DFT results

(01-12) Cr3 Ni1 O24 S6 surface in No. 146, terminated by O over a half-occupied layer of O and O by r²SCAN → work function 8.09 eV
amorphous Ge25Sb20Te55 by r²SCAN+rVV10 (remark: a learned potential made the glass) → harmonic heat capacity (500 K) 0.219 J/(g K), harmonic heat capacity (600 K) 0.220 J/(g K)
Rb2SrP4O12 in I-4 by r²SCAN → formation energy -2.60 eV per atom
Cu3 Pd1 in No. 139 by r²SCAN → unscreened plasma energy of free electrons 7.28 eV, least unscreened plasma energy over polarisations 7.09 eV, plasmonic quality −ε1/ε2 at 633 nm 0.65, sunlight absorbed by an opaque piece 31 %, daylight through a 10 nm film 30 %, width of hyperbolic range 0.00 eV
Be3 Cd1 S5 Zn1 in No. 4, phosphorus incorporated on the sulfur sublattice (P_S) by r²SCAN+rVV10, against HSE06's band edges → defect's acceptor level, above the valence-band top 1.47 eV, defect's deepest level, from the nearer band edge 1.47 eV, peak energy of the acceptor's emission 2.58 eV, defect's classical barrier to capture 4.49 eV
CuInTe2(001)/cubic CuI(100), lattice match 2 by r²SCAN+rVV10 → shortest distance across 2.50 Å
Cd1 Ge1 Li2 Se2 Te2 in No. 42 by r²SCAN → lowest optical phonon at the zone centre (negative if imaginary) 43.33 cm⁻¹
Rb3BAs2 in C2/c, (110) surface, 19.5 Å film by HISS → surface ionization energy 3.13 eV
Sr3NiRhO6 in R-3c by r²SCAN+U → quadrupole coupling size (O) 4.25 MHz, highest NQR line (O) 1.14 MHz
Al1 As2 Ga2 P1 in No. 119 by GGA-PBEsol → lowest optical phonon at the zone centre (negative if imaginary) 79.24 cm⁻¹
F2 Ge1 O1 Sn1 in No. 12 by r²SCAN+rVV10 → bulk modulus 21 GPa
Bi1 Ca8 Sb5 in No. 82 by r²SCAN+rVV10 (remark: metallic, and in good metals electrons carry most of the heat) → bulk over shear modulus 2.06, longitudinal sound speed 3.94 km/s, transverse sound speed 2.14 km/s, mean sound speed 2.39 km/s, Debye temperature 228 K, minimum lattice thermal conductivity 0.47 W/(m K)
La4GeAsS2 in P2/m by r²SCAN+rVV10 → interband ε2 (0.5 eV) 2.1, interband ε2 (0.75 eV) 1.9, interband ε2 (1 eV) 4.0, interband ε2 (1.25 eV) 7.0, interband ε2 (1.5 eV) 7.5, interband ε2 (2 eV) 5.8
rock-salt RbF by BEEF-vdW → formation energy -2.81 eV per atom [observed: formation enthalpy = -558 kJ/mol (298 K, thermochemical tables)]
BaCaPt2Zn2 in P-3m1 by r²SCAN → electrons per atom (filled shells, Ba 5p) 6.0, band centre from the Fermi level (filled shells, Ba 5p) -13.80 eV, electrons per atom (filled shells, Pt 5d) 9.5, band centre from the Fermi level (filled shells, Pt 5d) -3.00 eV, electrons per atom (filled shells, Zn 3d) 10, band centre from the Fermi level (filled shells, Zn 3d) -7.47 eV
Cd2 Fe1 O6 Sb1 in No. 146 by r²SCAN+U → mean Bader charge (Cd) 1.34 e, mean Bader charge (Fe) 1.93 e, mean Bader charge (Sb) 3.02 e, mean Bader charge (O) -1.27 e
In3Ti8O4Te8 in P4/mmm by r²SCAN → largest atomic moment 0.63 μB, magnetisation 0.00 T, size of the spin polarisation at Fermi level 0.00 %, lead of parallel spins over the best other order -42 meV per magnetic atom
Al6 Ca1 Pt4 in No. 187 by r²SCAN → reflectance (450 nm) 53 %, reflectance (550 nm) 54 %, reflectance (633 nm) 68 %, reflectance (650 nm) 70 %
zinc-blende ZnTe, chlorine incorporated on the tellurium sublattice neighboring interstitial hydrogen (Cl_Te–H_i) by HSE (remark: the host may rearrange around Cl_Te(-1)) → binding energy (positive if they attract) (Fermi level at the conduction band's bottom) 0.33 eV
NaBa2IO6 in Fm-3m by r²SCAN → electronic permittivity 3.39, ionic permittivity 9.22, refractive index 1.84, birefringence 0.000, reflectance below the gap 0.088, electronic polarisability 15.4 Å³ per formula unit
K2ReF6 in P-3m1 by r²SCAN → elastic constant C44 16.68 GPa, largest spin moment on one atom 2.563 μB, Poisson's ratio (Hill average) 0.290, longitudinal speed of sound in a polycrystal 3.544 km/s, transverse speed of sound in a polycrystal 1.929 km/s, elastic Debye temperature 260.6 K
In8 Ir1 La2 in No. 123 by r²SCAN → formation energy -0.56 eV per atom
monazite-type YPO4, negative charge carriers (e⁻) by HSE06 + spin-orbit coupling → Seebeck coefficient at 900 K (doping 1e+18 per cm³) -776 μV/K, Seebeck coefficient at 900 K (doping 1e+19 per cm³) -578 μV/K, Seebeck coefficient at 900 K (doping 1e+20 per cm³) -381 μV/K, Seebeck coefficient at 900 K (doping 1e+21 per cm³) -194 μV/K
Li8TaO6 in P-1 by r²SCAN → sizes of spin moments (with spin-orbit coupling, Ta) 0.37 μB